Computed values

We ran r2SCAN on Rh2Ba (space group Fd-3m) and found that its Curie point temperature is 97 K, its molecular-field ordering temperature is 111 K, its Curie–Weiss θ is 111 K and its magnon bandwidth W is 287 meV. We ran r2SCAN on GaMnRu2 (space group P4/mmm) and found that its lightness (L*) is 76, its CIELAB red-green coordinate a* is 2, its b* coordinate in CIELAB colour space is -2 and its chroma C* is 2. We ran r2SCAN, from the Fermi surface on Sr2Ni5Ge3 (space group R-3m) and found that its mean plasma frequency is 4.81 eV. When C5H11NO (space group Fdd2) is calculated with r2SCAN+rVV10 shifted to the HSE06 gap, the direct absorption onset at α = 1 μm⁻¹ is 6.27 eV, the computed energy difference ΔE (absorption onset minus band gap) is 0.10 eV, the direct absorption onset at α = 10 μm⁻¹ is 6.50 eV, the α_direct at λ = 589 nm is 0.00 per μm and the photovoltaic efficiency limit of a 0.5 μm film from direct optical transitions is 0.0 %. We ran r2SCAN on Zn3Sr (space group Cmcm) and found that its average volume of strontium atoms by Bader partitioning is 21.2 Å3 and its average volume of zinc atoms by Bader partitioning is 21.8 Å3. We ran r2SCAN+U on NpCs2O2Br4 (space group C2/m) and found that its EFG Vzz (Cs) is -2.71 ×10²¹ V/m², its EFG asymmetry (Cs) is 0.91, its magnitude of the Cs quadrupole coupling constant is 0.225 MHz, its maximum cesium nuclear quadrupole resonance (NQR) frequency is 0.044 MHz, its EFG Vzz (O) is 2.03 ×10²¹ V/m² and its EFG asymmetry (O) is 0.15. We ran HISS on WC-type MoN (space group P-6m2) and found that its density of states N(E) averaged over approximately EF ± 0.4 eV is 0.430 states/eV per atom. When NaClO2 (space group C2/c) is calculated with r2SCAN, the E_form is -0.72 eV per atom. In the lab, it shows a formation enthalpy of -72.65 kcal/mol (298 K). We ran r2SCAN on CrGaPt2O8 (space group Cmmm) and found that its EFG Vzz (Ga) is 3.22 ×10²¹ V/m², its EFG asymmetry (Ga) is 0.61, its magnitude of the Ga quadrupole coupling constant is 13.3 MHz, its maximum gallium nuclear quadrupole resonance (NQR) frequency is 7.05 MHz, its EFG Vzz (Cr) is -6.64 ×10²¹ V/m² and its EFG asymmetry (Cr) is 0.75. When Zn8TeSe7 (space group F-43m) is calculated with r2SCAN (remark: signs depend on the cell's orientation), the piezoelectric matrix element e14 (stress-charge form) is 0.02 C/m2. When Al2ScAg3O6 (space group C2/m) is calculated with r2SCAN, the E_form is -2.30 eV per atom. When AuAg5Te3 (space group C2/c) is calculated with r2SCAN, the average volume of silver atoms by Bader partitioning is 20.8 Å3, the average volume of gold atoms by Bader partitioning is 24.9 Å3 and the average volume of tellurium atoms by Bader partitioning is 29.9 Å3. When ZrAgKTe3 (space group P21/m) is calculated with r2SCAN+rVV10, the convex hull distance ΔE_hull is 0.0 meV atom⁻¹, the cohesive energy is 3.88 eV per atom, the density is 5.62 g/cc and the spin-orbit-corrected formation energy per atom is -0.941 eV per atom. We ran r2SCAN on the (010) surface plane of CdPtSc (space group Cmcm) and found that its specific surface energy is 1.21 J m-2. When CoCuSrF6 (space group C2) is calculated with r2SCAN+U, the K0 is 69 GPa. When Ga5N2PAs2 (space group Cm) is calculated with r2SCAN+SOC, the computed energy band gap is 0.37 eV. We ran r2SCAN on Na6Be8O11 (space group P-1) and found that its specific heat at constant volume at 298 K is 1.06 kJ/(kg K). We ran optB86b-vdW on N_O in PtCaRa2O6 (space group Fm-3m) (site fraction 1/24) and found that its density of states N(E) averaged over approximately EF ± 0.4 eV is 0.645 states/eV per atom. When RbKPdH2 (space group I4mm) is calculated with PBEsol (remark: without LO-TO splitting), the highest Γ-point phonon frequency is 1701 1/cm. When Ho2C2Te (space group C2/m) (temperature: 300) is calculated with r2SCAN, the proportion of heat-carrying phonon scattering due to four-phonon interactions in an r2SCAN BTE calculation at 300 K is 14.0 % and the phonon mean free path at which the normalized cumulative κL reaches 0.5 (BTE with r2SCAN, T = 300 K) is 22.3 nm. We ran SCAN on MnCuO2 (space group C2/m) and found that its unit-cell edge length a is 5.583 Å, its unit-cell parameter b is 2.869 Å, its lattice parameter c is 5.857 Å and its β is 103.96 degrees. In experiments on it, a = 5.592, b = 2.883, c = 5.892 Å (on the paper's own axes). When CoMoB (space group Pnma) is calculated with r2SCAN, the density is 9.11 g/cc, the energy above the convex hull of competing phases is 5 meV atom⁻¹, the cohesive energy is 5.90 eV per atom and the N(EF) is 0.26 per eV per atom. When CdMgSeTe (space group R3m) is calculated with PBEsol, the electron band mass is 0.12 mₑ. We ran PBEsol+D3 on ordered In0.2Al0.8Sb (space group I-4) and found that its E_form is -0.11 eV per atom.